{"formula": "InSn₂I₅", "sg": "I4/mcm, no. 140", "xc": "HSE06", "calculated energy gap [eV]": 1.8}
{"formula": "SnGe7Si4", "sg": "P1", "xc": "GFN1-xTB (tight binding)", "calculated energy gap [eV]": 0.2}
{"formula": "Cu₂WO₄", "sg": "P1̄, no. 2", "xc": "HSE06", "calculated energy gap [eV]": 2.6, "observed": "Cu2WO4 (P1): band gap 1.97 eV (powder, diffuse reflectance)"}
{"formula": "LaGeTe3", "sg": "P21/c", "xc": "r2SCAN+rVV10", "calculated energy gap [eV]": 1.1}
{"formula": "Nb₅Cr", "sg": "Cmmm, no. 65", "case": "(010)-plane biaxial strain: -3.6%", "xc": "HSE06", "calculated energy gap [eV]": 0.0}
{"formula": "HfZrSi₂O₈", "sg": "I4̄, no. 82", "xc": "HSE06", "calculated energy gap [eV]": 6.1}
{"formula": "RbAgBiBr₆", "sg": "C2, no. 5", "xc": "HSE06", "calculated energy gap [eV]": 1.2}
{"formula": "CoMn₃O₈", "sg": "R3̄m, no. 166", "xc": "HSE06", "calculated energy gap [eV]": 2.6}
{"formula": "ordered Ga₀.₅Al₀.₅N", "sg": "R3m, no. 160", "xc": "HLE16", "calculated energy gap [eV]": 3.5}
{"formula": "Cs₂CePm₂Se₆", "sg": "C2/m, no. 12", "xc": "HSE06", "remark": "4f levels left out", "calculated energy gap [eV]": 2.1}
{"formula": "CaMg₃₀TiO₃₂", "sg": "P4/mmm, no. 123", "xc": "HSE06", "calculated energy gap [eV]": 1.9}
{"formula": "ZrGeF₆", "sg": "P2/c, no. 13", "xc": "r2SCAN+rVV10", "calculated energy gap [eV]": 4.8}
{"formula": "Ba₂InSbO₆", "sg": "P4/mmm, no. 123", "xc": "TPSS", "remark": "doubtful: the gap is so narrow that the bands may be crossed or inverted", "calculated energy gap [eV]": 0.0}
{"formula": "C14H15NO2", "sg": "P-1", "xc": "HSE06", "calculated energy gap [eV]": 3.7}
{"formula": "Ba₃AlP₃", "sg": "Pnma, no. 62", "xc": "HSE06", "calculated energy gap [eV]": 1.1}
{"formula": "Gd₀.₂₅Bi₀.₇₅VO₄", "sg": "I4₁/amd, no. 141", "case": "substitutionally disordered alloy", "xc": "HSE06", "calculated energy gap [eV]": 4.0}
{"formula": "In₆NP₄As", "sg": "P3m1, no. 156", "case": "external pressure of 2 GPa", "xc": "PBEsol", "calculated energy gap [eV]": 0.0}
{"formula": "WTe₂", "sg": "P6̄m2, no. 187", "case": "(0001)-plane biaxial strain: -0.5%", "xc": "HSE03", "calculated energy gap [eV]": 1.2, "observed": "WTe2 (1T'): band gap 0.06 eV (monolayer, film, epitaxial, approximate, spin-orbit gap, STS and ARPES)"}
{"formula": "Te(O₀.₈₇₅S₀.₁₂₅)₂", "sg": "P4₁2₁2, no. 92", "case": "substitutionally disordered alloy", "xc": "HSE06", "calculated energy gap [eV]": 3.1}
{"formula": "PtSnO4", "sg": "P2/m", "xc": "HSE06", "calculated energy gap [eV]": 1.5}
{"formula": "Sc4Sb3", "sg": "I-43d", "xc": "HSE06", "calculated energy gap [eV]": 0.0}
{"formula": "NaAsS₂", "sg": "C2/c, no. 15", "case": "(001) surface, thickness t = 8.2 Å", "xc": "HSE12", "calculated energy gap [eV]": 2.1, "observed": "bulk NaAsS2 (P21/c): band gap 2.23 eV"}
{"formula": "Tl₂Mn₃Br₈", "sg": "C2/m, no. 12", "xc": "HSE06", "calculated energy gap [eV]": 4.3}
{"formula": "MnIn₂SeS₃", "sg": "P1, no. 1", "xc": "HSE06", "calculated energy gap [eV]": 2.4}